Q: What does PET-OMat-S (machine-learned potential) give for Ag2CdSiS4 (I-42m)?
A: The formation energy per atom is -0.46 eV/atom.

Q: What does r2SCAN give for ScMgZnSn (Pmmm, #47) (remark: metallic, and in good metals electrons carry most of the heat)?
A: The bulk/shear modulus ratio is 1.37, the P-wave velocity V$_{P}$ is 5.07 km/s, the transverse speed of sound is 3.09 km/s, the Debye-averaged speed of sound is 3.41 km/s, the T$_{D}$ is 375 K and the κ$_{min}$ is 0.85 W m-1 K-1.

Task: estimate the r2SCAN result for Y$_{2}$Al$_{3}$Si$_{4}$ (Cmce, #64).
Answer: DOS at E$_{F}$ 0.27 per eV per atom

Task: estimate the rVV10 result for NpP (Pm-3m) (remark: without LO-TO splitting).
Answer: highest Γ-point phonon frequency 178 1/cm

Task: estimate the r2SCAN result for Ca$_{2}$Sn$_{3}$ (P4/mbm, #127).
Answer: ħω_p 4.13 eV, Fermi velocity v$_{F}$ (rms) 6.88 ×10⁵ m/s, product of electrical resistivity ρ and carrier mean free path λ 20.8 ×10⁻¹⁶ Ω m², minimum plasma frequency 3.41 eV, ħω_p (max) 4.44 eV and figure of merit ρλ along the optimal transport axis 19.2 ×10⁻¹⁶ Ω m²

Task: estimate the r2SCAN result for SrCa$_{2}$SbO$_{6}$ (R-3, #148).
Answer: calculated band gap of the insulating spin channel 4.82 eV

Q: What does r²SCAN+U give for spinel Co$_{2}$SiO$_{4}$?
A: The bulk/shear modulus ratio is 2.35, the P-wave velocity V$_{P}$ is 8.02 km/s, the transverse speed of sound is 4.18 km/s, the Debye-averaged speed of sound is 4.68 km/s, the T$_{D}$ is 654 K and the κ$_{min}$ is 2.0 W m-1 K-1.
Experiment gives Co2SiO4 (Pnma) a mean speed of sound of 4.039 km/s (measured elastic constants) and a Debye temperature of 551 K (300 K, from elastic constants). Experiment gives Co2SiO4 (olivine, Pnma) a longitudinal speed of sound of 7.004 km/s (single crystal, 298 K, Hill average of single-crystal constants, resonance) and a transverse speed of sound of 3.63 km/s (298 K, Hill average from measured single-crystal elastic constants, resonance).

Task: estimate the r2SCAN result for Y3Ni4 (Immm).
Answer: Fermi-level DOS projected onto Y 4d orbitals (per eV per Y atom) 0.61 and Fermi-level DOS projected onto Ni 3d orbitals (per eV per Ni atom) 0.60